Simulation summary

tetragonal Co₂Fe₃ (I4/mmm, no. 139), (001) facet, 7.0 Å thick layer; LDA; average DOS within approximately ±0.2 eV of the Fermi level: 1.444 states/eV per atom; degree of spin polarisation around EF: -75.03 %; maximum local spin moment: 2.817 μ_B
orthorhombic MoTi₃ (Amm2, no. 38); SCAN; average DOS within approximately ±0.2 eV of the Fermi level: 1.281 states/eV per atom; mean Fermi velocity ⟨vF⟩: 2.550 10⁵ m/s
monoclinic AsBi₃Te₃ (P2₁/m, no. 11), CB electrons; HSE06+SOC; Seebeck coefficient at 900 K and a carrier concentration of 1e+18 cm⁻³: -114 uV/K; Seebeck coefficient at 900 K and a carrier concentration of 1e+19 cm⁻³: -116 uV/K; Seebeck coefficient at 900 K and a carrier concentration of 1e+20 cm⁻³: -130 uV/K; Seebeck coefficient at 900 K and a carrier concentration of 1e+21 cm⁻³: -94 uV/K
tetragonal BaHo₂O₅Pd (P4/mbm, no. 127), at 600 kelvin; r²SCAN; κph ∥ a: 1.7 W/m-K; κL along b: 1.7 W/m-K; κph ∥ c: 2.2 W/m-K
monoclinic PbRbS₄Ta (P2₁/m, no. 11); r2SCAN+rVV10; volume: 29 Å³/atom
orthorhombic BaN₂Si (Cmce, no. 64); HSE06; theoretical minimum direct band gap: 4.28 eV; vs observed: band gap = 4.1 eV (powder, diffuse reflectance)
3R-NbS2 (R3m); r2SCAN+rVV10; ratio of bulk to shear moduli (K/G): 1.67; longitudinal elastic wave velocity (vl): 4.57 km s⁻¹; transverse wave speed cT: 2.64 km s⁻¹; average speed of sound: 2.93 km s⁻¹; Debye temperature (ΘD): 323 K; κ_min: 0.75 W/m-K; vs observed: Debye temperature = 361 K (3-layer polytype, powder, calorimetric, relaxation calorimetry)
rhombohedral RbTbSe₂(10-11) covered by tetragonal FeSn₂(100); r2SCAN+rVV10 with HSE06 band edges (remark: this method failed a lab check: a barrier's change between two metals on one substrate; 4f levels left out); electron Schottky barrier: 0.67 eV; hole Schottky barrier: 1.87 eV
triclinic I₃RbTi (P1, no. 1); r2SCAN+U+rVV10; net magnetization: 0.0 μB/atom
monoclinic InNa₂O₁₂ScSi₄ (C2, no. 5); r²SCAN; ΔHf: -2.9 eV/atom
monoclinic CdCu₂Se₂SiTe₂ (C2, no. 5), (100) facet; r²SCAN; surface ionization potential: 4.9 eV
rhombohedral Bi₆PdPt (R-3, no. 148); r2SCAN+rVV10; L*: 88; CIE a*: 1; CIELAB b*: 3; C* (CIELAB color): 3
monoclinic CdCs₂Se₃SnTe (Cm, no. 8); TASK; theoretical band gap Eg: 2.6 eV
Ba3NiO5 (I4/mcm); r2SCAN+U; nearest-neighbour bond length d(Ni–O): 1.82 Å; nearest-neighbour bond length d(Ba–O): 2.62 Å
NaLaZr2O6 (Pmn21); r²SCAN; electron band mass: 1.02 m_0
hexagonal Li₂Rh (P6/mmm, no. 191); r²SCAN; rhodium 4d occupation number per atom: 8.6; occupied Rh 4d band centre relative to EF: -2.11 eV
tetragonal CsFH₂Sr (P4/mmm, no. 123); AFQMC; energy of cohesion: 3.150 eV/atom
tetragonal Ge₃Ni₂Ru (P4/mmm, no. 123); MACE-MPA-0 (machine-learned potential); volume: 13 Å³/atom
CaLaIr2Zn (Imm2); r²SCAN; DOS at the Fermi level: 0.40 per eV per atom
monoclinic As₂La (Cc, no. 9), arsenic monovacancy, Wyckoff position 4a (0.2, 0.38, 0.1); r2SCAN with HSE06 band edges (remark: further charges may be stable); (+3/+1) thermodynamic transition level above the valence band edge: 0.04 eV; (+3/+1) thermodynamic transition level below the conduction band edge: 1.02 eV
monoclinic O₄VZr (C2/c, no. 15); r²SCAN; shear elastic modulus: 98 GPa; Young's modulus (Y): 259 GPa
orthorhombic AsIn₅NP₃ (Imm2, no. 44); HSE06; electron band mass: 0.05 m_0
triclinic Cs₃LiO₁₆Ti₇ (P1, no. 1); r²SCAN; nearest-neighbour bond length d(Ti–O): 1.71 Å; nearest-neighbour bond length d(Li–O): 2.05 Å; nearest-neighbour bond length d(Cs–O): 2.87 Å
CaInLiS3 (C2/m); PET-MAD-S 1.6 (machine-learned potential); B0: 61 GPa